Reported measurements

Q: What cell volume has been measured for CrCl3 (rhombohedral layered, R-3, hexagonal axes, 24 atoms per cell, 225 K, hexagonal setting, single crystal diffraction)?
A: 530 Å³, or 22.08 Å³ per atom.

Task: give the experimental result for CeN (NaCl type, Fm-3m, 8 atoms per cell).
Answer: cell volume 125.8 Å³, or 15.73 Å³ per atom